{"formula": "Y₂MgAl₂", "sg": "Cmmm, no. 65", "xc": "DFT (r2SCAN)", "unscreened Drude ħω_p [eV]": 3.78, "minimum unscreened ħω_p over polarizations [eV]": 3.40, "energy of the lowest-lying plasmon [eV]": 13.27, "localized surface plasmon resonance quality factor −ε1/ε2 at 633 nm": 0.39, "absorptance averaged over the solar spectrum in the opaque limit [%]": 44, "visible light transmittance of a 10 nm film [%]": 30}
{"formula": "ordered CdSe₀.₂₅Te₀.₇₅", "sg": "Pm, no. 6", "case": "-1.5% biaxial strain in the (001) plane", "xc": "PET-OMAD-S (machine-learned potential)", "frequency of the lowest Γ-point optical mode (negative values denote imaginary frequencies) [cm⁻¹]": 23.37}
{"formula": "BaAuScTe₃(100) slab", "sg": "P2₁/m, no. 11", "case": "top layer Au, then Te, from the bulk band edges", "xc": "hybrid DFT (HSE06)", "surface ionisation energy [eV]": 4.3}
{"formula": "AgAlTe₂", "sg": "I-42d, no. 122", "case": "+1.6% uniaxial strain along [110]", "xc": "r²SCAN+SOC", "calculated VBM–CBM gap [eV]": 1.5, "experiment": "unstrained AgAlTe2 (chalcopyrite, I-42d): band gap 2.27 eV (direct)"}
{"formula": "P-3m1 La₂O₃(0001)/R-3m SnSb₂Te₄(0001)", "xc": "r²SCAN+rVV10 with HSE06 band edges", "VBO (La₂O₃ relative to SnSb₂Te₄) [eV]": -2.15, "CBO (La₂O₃ relative to SnSb₂Te₄) [eV]": 2.91}
{"formula": "Co2FeAl", "sg": "Fm-3m", "case": "-0.75% uniaxial strain along [111]", "xc": "DFT-LDA", "DOS near EF (about ±0.2 eV) [states/eV per atom]": 0.389, "average Fermi velocity [10⁵ m/s]": 4.658, "spin polarisation near the Fermi level [%]": 18.00, "largest local spin magnetic moment μ_spin [Bohr magnetons]": 2.627, "experiment": "CoFe0.5Al0.5 (Pm-3m): ordered moment 2.68 μB (film, 10 nm, for Fe, 300 K, XMCD sum rules)"}
{"formula": "ordered Cd₀.₂Zn₀.₈S₀.₂Te₀.₈", "sg": "I-4, no. 82", "xc": "Stillinger-Weber (force field)", "frequency of the lowest Γ-point optical mode (negative values denote imaginary frequencies) [cm⁻¹]": 83.84}
{"formula": "β-Gd₂B₄O₉(100) slab", "case": "top layer O, then a half-occupied layer of B, O, Gd, O and 3 O", "xc": "DFT (r2SCAN)", "height of occupied surface states above the valence-band maximum (VBM) [eV]": 0.30, "depth of empty surface states below the conduction band minimum [eV]": 0.35, "direction-averaged surface stress (tensile positive) [N/m]": 0.6}